With HSE06 defect energies with mass action, we obtain for MoTe2–MoSe2 alloy (20% MoSe2) doped with Ti to 10^18.98 cm⁻³ and grown at 760 °C at anion share 0.8 a log₁₀ of the solute saturation concentration in cm⁻³ of 19.15 and a μ − μ_sat of -0.0645 eV.
With HSE, we obtain for As1 Li1 Se2 Y2 [P-3m1] a ΔHf of -1.86 eV atom⁻¹.
Calculations on Ag1 Mn4 O8 [I4/m] with r²SCAN+U yield a total magnetic moment per atom of 1.00 μB/atom.
With r²SCAN, we obtain for Pd4 Zn1 [I4/m] (remark: the magnetic order is undecided) a largest atom-resolved magnetic moment of 0.11 μB, a magnetization of 0.07 T, a spin polarization ratio at the Fermi energy (absolute value) of 45 % and a lowest energy among non-FM spin configurations, referenced to FM of 2 meV per magnetic atom.
Calculations on Ta3VRu2 [Cmmm] with GGA-PBE yield a volume of 15.8 Å³/atom.
With r²SCAN+rVV10, we obtain for Bi1 La1 Li1 Sb1 [P4/nmm] a computed E_gap of 0.00 eV.
Calculations on Se1 Sn2 Te1 [P4/mmm] with GGA-PBEsol yield an isotropic shear modulus μ (Hill approximation) of 28.19 GPa, a VRH-averaged elastic modulus E of 71.63 GPa, a largest normal-mode wavenumber at the simulation cell's Brillouin-zone center of 111.7 cm-1, a Poisson's ratio νH in the Hill approximation of 0.270, an isotropic aggregate VP of 3.733 km s⁻¹ and a transverse acoustic velocity vT in polycrystalline form of 2.094 km s⁻¹.
Calculations on Li5NbSi2O9 [P1] with r²SCAN yield a total magnetic moment per atom of 0.00 μB/atom.
Calculations on Co1 Fe1 Rb2 S4 [C2] with r²SCAN yield a largest atom-resolved magnetic moment of 3.25 μB, a magnetization of 0.05 T, a spin polarization ratio at the Fermi energy (absolute value) of 100 % and a lowest energy among non-FM spin configurations, referenced to FM of -258 meV per magnetic atom.
Calculations on CaF2 [Fm-3m] with GGA-PBEsol yield a bulk modulus B0 of 87 GPa. In the lab, it shows a bulk modulus of 86.3 GPa (fluorite, 298 K, adiabatic).
Calculations on cubic cesium calcium iodide with r²SCAN+rVV10 yield a density of 4.03 g/cm^3, an energy above the convex hull of competing phases of 31 meV/atom and a cohesive energy (E_coh) of 3.30 eV atom⁻¹. In experiments on CsCaI3 (Pnma), the density is 4.1 g/cm³ (single crystal).
Calculations on Al3 Cu1 Pt1 [P3m1] with EAM (force field) (remark: doubtful: it relaxed to a cell whose proportions differ from the given one's by over 8%) yield a bulk modulus B0 of 87 GPa.
With r²SCANh, we obtain for hexagonal gallium nitride (-1% uniaxial deformation along [0001]) a computed minimum direct band gap of 3.131 eV. Experimentally, unstrained GaN (P63mc) has a band gap of 3.44 eV (direct).
With r²SCAN, we obtain for Sr2(BH4)3Cl [Cmcm] a ΔHf of -0.63 eV atom⁻¹.
With PBE+D3, we obtain for a sheet of Ge2P2Te (two layers, turned 180°, P over P) an average DOS within approximately ±0.2 eV of the Fermi level of 0.250 states/eV per atom.
With GGA-PBE, we obtain for Al1 Ga1 P2 [R3m] a volume of 20.9 Å³/atom.
With GGA-PBEsol, we obtain for rock-salt barium selenide [Fm-3m] a bulk modulus B0 of 40 GPa. Experimentally, it has a bulk modulus of 43.4 GPa.
Calculations on Ge2 Si2 Ti1 W1 [P4mm] with GGA-PBEsol yield an ab-plane ρ × λ of 12.83 10⁻¹⁶ Ω m², a ρ0 × λ (∥ c) of 20.08 10⁻¹⁶ Ω m², a Poisson's ratio νH in the Hill approximation of 0.189, an isotropic aggregate VP of 6.449 km s⁻¹, a transverse acoustic velocity vT in polycrystalline form of 3.994 km s⁻¹ and an elastic Debye temperature θD of 539.2 K.
With r²SCAN+rVV10, we obtain for Cd1 P2 Rb4 [R-3m] (temperature: 300) a largest principal value of the r2SCAN BTE lattice thermal conductivity tensor at 300 K of 1.18 W/mK, a 300 K lattice thermal conductivity (LTC) in the lowest-κ direction from r2SCAN Boltzmann transport calculations of 0.97 W/mK, a max/min LTC anisotropy at 300 K (DFT-r2SCAN + BTE) of 1.22, a κL (avg., isotopically pure, 300 K, r2SCAN-BTE) of 1.12 W/mK, a mean ratio of phonon line width to phonon frequency at 300 K (DFT-BTE, r2SCAN) of 3.7 % and a fraction of the phonon thermal conductivity carried by interband tunneling at 300 K (r2SCAN BTE) of 9 %.
With GW (G0W0@PBE), we obtain for AlSb [F-43m] a computed E_gap of 1.65 eV. Experiment gives it a band gap of 1.58 eV (sphalerite, 300 K, indirect).
With HSE, we obtain for LiScO2 [I41/amd] a computed E_gap of 5.72 eV.
With HSE, we obtain for H3 I1 S1 [P63mc] a computed minimum direct energy gap of 5.20 eV.
With r²SCAN, we obtain for TaWSi4 [P6222] (no spin) a density of 9.53 g/cm^3, a cohesive energy (E_coh) of 6.11 eV atom⁻¹ and an electronic density of states at the Fermi level N(EF) of 0.204 per eV per atom.
With r²SCAN, we obtain for the H_i defect in Cu2 Er1 Si2 [I4/mmm] (remark: 4f moments left out) a binding energy (BE) of one additional H atom of -0.86 eV, a volume change on inserting one H atom of 2.9 Å3 and a change in total magnetization of the cell upon insertion of one H atom of 0.00 μB.